Simulation summary

wolframite NiO4W was studied in optB88-vdW, where its spin contribution to the Ni magnetic moment equals 1.48 μ_B. Measurements on it find an ordered moment of 2.25 μB (single crystal, for Ni, single-crystal neutron diffraction).